Zr2ON2 (P1), Co on the Zr site, Wyckoff position 1a (0.53, 0.27, 0.33); HSE06 hybrid DFT; (0/+) level relative to the valence band maximum: 0.41 eV; (0/+) level's depth below the conduction band minimum: 2.24 eV; (−/0) level relative to the valence band maximum: 0.50 eV; (−/0) level's depth below the conduction band minimum: 2.15 eV; (2−/−) level relative to the valence band maximum: 1.09 eV; (2−/−) level's depth below the conduction band minimum: 1.56 eV
tantalum digermanide (0001)/yttrium monosilicide (010) stack; r²SCAN+rVV10; work of separation per unit area: 2.33 J m-2; minimum atom–atom distance between film and substrate: 2.74 Å; Φ(TaGe2) − Φ(YSi): 2.00 eV
TiAuNiAl (F-43m); MACE-MPA-0 (machine-learned potential); elastic constant C11: 136.1 GPa; elastic constant C12: 149.2 GPa; elastic constant C44: 51.73 GPa
strontium tungstate (112)/lanthanum niobate (22-1) stack, coincidence cell 2; r²SCAN+rVV10; work of separation per unit area: 1.89 J m-2; minimum atom–atom distance between film and substrate: 2.49 Å; interface dipole potential step ΔV: -0.0389 eV
NaAu3HfTe4 (P-43m); DFT (PBEsol); electron effective mass m*: 0.12 m0
MgZn2Al (Cmcm); r2SCAN meta-GGA; L*: 90; CIELAB a*: -2; CIELAB b* (+ yellow, − blue): -3; CIE 1976 a,b chroma: 4
SrCaMnF6 (P312); r²SCAN+U; Curie-Weiss temperature θ_CW: -0.050 K
SrCa3O4 (Pm-3m), Cl on the O site, Wyckoff site 1b, x = 0.5, y = 0.5, z = 0.5, growth conditions minimizing the defect formation energy; r²SCAN with HSE06 band edges; formation energy (E_F = E_g/2): 0.31 eV
Ba2PtAu2 (C2/m); r2SCAN meta-GGA; average volume of barium atoms by Bader partitioning: 27.7 Å3; average volume of platinum atoms by Bader partitioning: 29.7 Å3; average volume of gold atoms by Bader partitioning: 32.2 Å3
ScBiGa2O6 (P-3); DFT (PBEsol); volume: 12.0 Å^3/atom
La5Rh2Pd2 (Cmce); r2SCAN meta-GGA; number of 4d electrons per palladium atom in filled states: 9.2; centre of gravity of the occupied Pd 4d states with respect to the Fermi energy: -3.39 eV
Sm3GaO6 (Cmc2_1); r2SCAN meta-GGA; volume: 14.2 Å^3/atom [experiment: volume 14.28 Å³/atom (diffraction)]
MgMoN2 (0001)/lithium triborate (100) stack; r²SCAN+rVV10; work of separation per unit area: 1.90 J m-2; minimum atom–atom distance between film and substrate: 1.40 Å; interface dipole potential step ΔV: 0.25 eV
Ir2ZnSn2 (Pcca), no spin; r2SCAN meta-GGA; theoretical density: 12.70 g/cm³; cohesive energy E_c: 4.62 eV per atom; total DOS at the Fermi energy: 0.352 per eV per atom
Mn2GeTaSe6 (Pm); r²SCAN+rVV10; highest magnetic moment on any atom: 4.29 μ_B; J_s: 0.00 T; absolute spin polarisation at the Fermi level: 0.00 %; energy of the lowest non-ferromagnetic order relative to the ferromagnetic state: -162 meV per magnetic atom
amorphous 81.7SiO2·12.4La2O3·5.9Al2O3; r²SCAN+rVV10 (remark: a learned potential made the glass); ion-clamped dielectric constant: 2.69; ε(0): 8.38
Ba2Au5Bi3 (Ibam); r²SCAN+rVV10; nearest-neighbour bond length d(Au–Bi): 2.74 Å; shortest Au–Au bond length: 2.80 Å; nearest-neighbour bond length d(Ba–Au): 3.58 Å
AuZn2 (Pnma); r2SCAN meta-GGA; calculated band gap: 0.00 eV
Sr2CaBi2 (P-3m1); r²SCAN+rVV10; average volume of strontium atoms by Bader partitioning: 23.1 Å3; average volume of calcium atoms by Bader partitioning: 18.0 Å3; average volume of bismuth atoms by Bader partitioning: 63.3 Å3
In3Ga2As5 (C2); DFT (PBEsol); formation energy from the elements: -0.24 eV per atom
Ag2O3 (Fdd2); r2SCAN meta-GGA; C44: 53.9 GPa; C55: 26.0 GPa; C66: 58.1 GPa
Cu2Mn2O7 (C2/c); r²SCAN+U; copper electric field gradient (V_zz): -15.2 ×10²¹ V/m²; copper electric field gradient (EFG) asymmetry parameter: 0.42; magnitude of the Cu quadrupole coupling constant: 81.0 MHz; max. NQR freq. (Cu): 41.7 MHz; manganese electric field gradient (V_zz): 2.30 ×10²¹ V/m²; manganese electric field gradient (EFG) asymmetry parameter: 0.48
Mo2W5 (R-3m); r2SCAN meta-GGA; softest optical mode frequency at q = 0 (negative if unstable): 144.8 cm^-1
alpha-K2Te2; r²SCAN+rVV10; dE_g/dP: -98.9 meV/GPa; calculated ∂E_g/∂(ln V): 1.57 eV; calculated change in the smallest direct energy gap per unit volumetric strain: 0.13 eV; incompressibility K: 15.8 GPa
CaLu2O4 (Pnma), interstitial Ca; r²SCAN with HSE06 band edges (remark: further charges may be stable); unpaired electron number in the q = +2 state: 0.00; unpaired electron number in the q = +1 state: 1
In36TcTe18Se17 (P3m1); r²SCAN+rVV10; elastic shear modulus: 16 GPa; Young modulus: 40 GPa
amorphous 42.9Al2O3·48.6MgO·8.6ZrO2; r²SCAN+rVV10 (remark: a learned potential made the glass); harmonic heat capacity at 500 K: 0.971 J g⁻¹ K⁻¹; harmonic heat capacity at 600 K: 1.02 J g⁻¹ K⁻¹
Zr6O (P-31m); r2SCAN meta-GGA; C11: 190 GPa; C12: 87.2 GPa; C13: 69.5 GPa; C33: 211 GPa; C44: 53.1 GPa; C15: 12.3 GPa
BiOI on HfNCl; r²SCAN+rVV10; interfacial binding energy (E_b): 11.86 meV/Å²; van der Waals gap: 3.56 Å; potential step due to the interface dipole: 0.042 eV
Sr3Pd8Au (R-3m); r2SCAN meta-GGA; plasma frequency: 2.57 eV; Fermi velocity v_F (rms): 3.05 ×10⁵ m/s; ρ_0λ product: 28.2 ×10⁻¹⁶ Ω m²; minimum plasma energy ħω_p: 1.82 eV; plasma frequency along the direction where it is highest: 2.87 eV; ρλ along the most favorable axis: 22.7 ×10⁻¹⁶ Ω m²
Fe5O7 (C2/m); r2SCAN meta-GGA; nearest-neighbour bond length d(Fe–O): 1.97 Å
Fe2CoNi3 (P-3m1); HSE06 hybrid DFT (remark: doubtful: it includes the strain energy of another functional's geometry); formation energy from the elements: 0.03 eV per atom